Mg2GeSiO6 (space group R3) (+2% biaxial strain in the (0001) plane) was studied in GGA-PBEsol, where its calculated minimum direct band gap equals 4.223 eV.
TaO2(ClO2) (space group P21/m, monoclinic) was studied in r²SCAN+rVV10, where its calculated electronic band gap equals 2.11 eV.
Within DFT-LDA, TiSiC2 (space group P-4m2, tetragonal) is found to have a G_Hill of 62.12 GPa, a Hill-averaged Young's modulus of 169.0 GPa, an elastic stiffness c11 of 381.0 GPa, an elastic stiffness c12 of 71.92 GPa and an elastic stiffness c13 of 146.2 GPa.
Within r²SCAN+rVV10, TlAgPdBr6 (space group R3, rhombohedral) is found to have a calculated electronic band gap of 0.34 eV.
MnAlSi (space group Fdd2, orthorhombic) (no spin) was studied in r²SCAN, where its formation energy per atom equals -0.23 eV per atom.
alpha-Zr (space group P63/mmc) was studied in GGA-PBEsol, where its electronic density of states near the Fermi level (within about 0.2 eV) equals 1.013 states/eV per atom, its mean Fermi velocity ⟨v_F⟩ equals 2.938 10⁵ m/s, its G_Hill equals 31.06 GPa, its Hill-averaged Young's modulus equals 84.36 GPa, its elastic stiffness c11 equals 143.3 GPa and its elastic stiffness c12 equals 70.45 GPa. When it is measured, the shear modulus is 36 GPa (hcp, polycrystal, commercially pure grade 702, may contain Hf), the Young's modulus is 94.5 GPa, the C11 is 143 GPa (hexagonal, single crystal, 298 K) and the C12 is 72.8 GPa (single crystal, ultrasonic).
Within r²SCAN, YAu (space group Cmcm, orthorhombic) is found to have a net spin moment of 0.00 μB per atom.
LaNi2Pt3 (space group P6/mmm, hexagonal) (double counting: fixed, kelvin: 600) was studied in PBEsol+DMFT at 600 K with a fixed double counting, where its share of the density of states projected onto magnetic ions at the poorer gap edge in dynamical mean-field theory (0 if there is no gap or a wide band sets it) equals 0.0 %.
Li5Al3Si2P2 (space group P-4m2) was studied in HSE, where its calculated electronic band gap equals 0.95 eV.
Within GGA-PBEsol, L12 scandium trialuminide (space group Pm-3m, cubic) is found to have an electronic density of states near the Fermi level (within about 0.2 eV) of 0.329 states/eV per atom, a mean Fermi velocity ⟨v_F⟩ of 7.151 10⁵ m/s, a direction-averaged Drude plasma frequency of 5.760 eV and a direction-averaged ρλ of 13.11 10⁻¹⁶ Ω m².
Within r²SCAN, SrFeZn2H8 (space group P-3m1, trigonal) is found to have a volumetric mass density of 4.46 g/cm3, an energy relative to competing phases of 37 meV per atom and an atomization energy per atom of 2.53 eV per atom.
Within r²SCAN, CsAgO2 (space group Cmcm, orthorhombic) is found to have a volumetric mass density of 4.68 g/cm3, an energy relative to competing phases of -38 meV per atom and an atomization energy per atom of 3.07 eV per atom.
Within Boltzmann equation in r²SCAN, Cs3GaS3 (space group C2/m, monoclinic) (temperature: 300) is found to have a Tr(κ_L)/3 at 300 K from DFT (r2SCAN) and the Boltzmann transport equation of 0.57 W/m-K.
Within GGA-PBE, SrBi2O6 (space group P-31m) (on the lattice of SrSb2O6) is found to have a wavenumber of the lowest-lying optical phonon at the Brillouin zone centre (negative if imaginary) of 58.41 cm^-1.
KAgCrF6 (space group P2/m, monoclinic) was studied in r²SCAN+U, where its maximum local magnetic moment equals 2.39 μ_B, its magnetic polarization J equals 0.00 T and its ferromagnetic stabilization energy relative to the lowest competing magnetic order equals -33 meV per magnetic atom.
Within r²SCAN, thortveitite-type Mg2As2O7 (space group C2/m) is found to have a largest principal effective mass of holes of 4.23 m0, an energy separation to the next band at the valence band maximum of 0.38 eV, a smallest vertical gap to the next band up among states near the conduction band edge of 3.40 eV, a closest approach in energy of the top valence band to the next lower band around the VBM of 0.11 eV, an abs(E_c↑ − E_c↓) of 0.00 eV and an absolute VBM offset between spin channels of 0.00 eV.